First-principles data

* wurtzite ZnTe (P6<sub>3</sub>mc), at a pressure of 1 GPa: PBEsol on HSE06 bands + SOC isotropically averaged electron mobility μ<sub>e</sub> at room temperature 1235 cm²/Vs, electron mobility in the ab plane at room temperature 1157 cm²/Vs, electron mobility (∥ c, 300 K) 1391 cm²/Vs, one-third of the trace of the hole mobility tensor at room temperature 172.1 cm²/Vs, μ<sub>h</sub>,ab (300 K) 207.4 cm²/Vs, c-axis hole mobility at room temperature 101.4 cm²/Vs; vs lab value: ZnTe (F-43m): hole mobility = 0.01 m²/(V s) (300 K, p-type); ZnTe (F-43m) at ambient pressure: hole mobility = 100 cm²/(V s) (298 K); ZnTe (phase not stated): electron mobility = 340 cm²/(V s) (single crystal, n-type, strongly illuminated); ZnTe (sphalerite, F-43m) at ambient pressure: electron mobility = 340 cm²/(V s) (298 K); ZnTe (zincblende, F-43m) at ambient pressure: electron mobility = 340 cm²/(V s) (300 K, intrinsic)
* β-GaN: PBEsol on HSE06 bands + SOC isotropically averaged electron mobility μ<sub>e</sub> at room temperature 2087 cm²/Vs, one-third of the trace of the hole mobility tensor at room temperature 92.85 cm²/Vs; vs lab value: electron mobility = 760 cm²/(V s) (β, 300 K), hole mobility = 350 cm²/(V s) (zincblende, 300 K, p-type, acceptor concentration 1e13 cm-3)
* ScIn<sub>2</sub>AlN<sub>4</sub> (Amm2), at a pressure of 5 GPa: PBEsol on HSE06 bands + SOC isotropically averaged electron mobility μ<sub>e</sub> at room temperature 902.9 cm²/Vs, one-third of the trace of the hole mobility tensor at room temperature 17.71 cm²/Vs
* 3R-InSe, at a pressure of 3 GPa: PBEsol on HSE06 bands + SOC isotropically averaged electron mobility μ<sub>e</sub> at room temperature 1399 cm²/Vs, electron mobility in the ab plane at room temperature 1128 cm²/Vs, electron mobility (∥ c, 300 K) 1939 cm²/Vs, one-third of the trace of the hole mobility tensor at room temperature 159.9 cm²/Vs, μ<sub>h</sub>,ab (300 K) 43.22 cm²/Vs, c-axis hole mobility at room temperature 393.2 cm²/Vs; vs lab value: InSe (R3m): electron mobility = 1390 cm²/(V s) (3.2e+14 carriers per cm³, in the basal plane, 295 K, Hall mobility, Hall effect); InSe (phase not stated) at ambient pressure: hole mobility = 5 cm²/(V s)